Computed values

Ti5In2Sn (I4/mmm) was studied in SevenNet-l3i5 (machine-learned potential) (remark: without LO-TO splitting), where its highest optical phonon frequency at Γ equals 210 cm^-1.
AuClCs₂ (Fm3̄m) was studied in PET-OMat-S (machine-learned potential) (remark: without LO-TO splitting), where its highest optical phonon frequency at Γ equals 69 cm^-1.
Within PBEsol, CsHSn (P2₁/m) (remark: without LO-TO splitting) is found to have a highest optical phonon frequency at Γ of 1497 cm^-1.
Mg2HgN2 (C2/m) was studied in HSE06 (remark: without LO-TO splitting), where its highest optical phonon frequency at Γ equals 696 cm^-1.
Within PBEsol, BiCuO₂ (P2₁/m) (-2.25% isotropic strain within the (001) plane) (remark: without LO-TO splitting) is found to have a highest optical phonon frequency at Γ of 652 cm^-1.
Within r²SCAN+rVV10, thallium selenoiodide (Tl₆SeI₄) (P4/mnc) (remark: without LO-TO splitting) is found to have a highest optical phonon frequency at Γ of 123 cm^-1.
zinc selenide (ZnSe) (R3m) was studied in r²SCAN (remark: without LO-TO splitting), where its highest optical phonon frequency at Γ equals 241 cm^-1. As measured, ZnSe (zincblende, F-43m) has a highest zone-centre phonon of 207 cm⁻¹ (Raman scattering).
BeHg₃Se₂Te₂ (Cmm2) was studied in PET-OMat-S (machine-learned potential) (remark: without LO-TO splitting), where its highest optical phonon frequency at Γ equals 441 cm^-1.
InAlSe3 (C2/m) (at 3 GPa) was studied in HSE06+D3(BJ) (remark: without LO-TO splitting), where its highest optical phonon frequency at Γ equals 418 cm^-1.
Within SevenNet-0 (machine-learned potential), Fe₃N₂ (R3̄c) (remark: without LO-TO splitting) is found to have a highest optical phonon frequency at Γ of 364 cm^-1.
Within SevenNet-l3i5 (machine-learned potential), MoRuTaTi (P4mm) (remark: without LO-TO splitting) is found to have a highest optical phonon frequency at Γ of 266 cm^-1.
Within HSE06, NiSi (P4/nmm) (on the lattice of PdSi) (remark: without LO-TO splitting) is found to have a highest optical phonon frequency at Γ of 287 cm^-1. When NiSi (Pnma) is measured, the highest zone-centre phonon is 398 cm⁻¹ (film, Raman scattering at room temperature).
Within PBEsol, H₆Mg₂Sr (P4/mmm) (8 GPa) (remark: without LO-TO splitting) is found to have a highest optical phonon frequency at Γ of 2079 cm^-1.
Within MACE-MPA-0 (machine-learned potential), Fe4Co5 (I4/mmm) (remark: without LO-TO splitting) is found to have a highest optical phonon frequency at Γ of 278 cm^-1.
Within r²SCAN+rVV10, Pb5SnS5Te (P3m1) (-1% biaxial strain in the (11-20) plane) (remark: without LO-TO splitting) is found to have a highest optical phonon frequency at Γ of 246 cm^-1.
beta-B₄Gd₂O₉ was studied in r²SCAN (remark: without LO-TO splitting), where its highest optical phonon frequency at Γ equals 1372 cm^-1.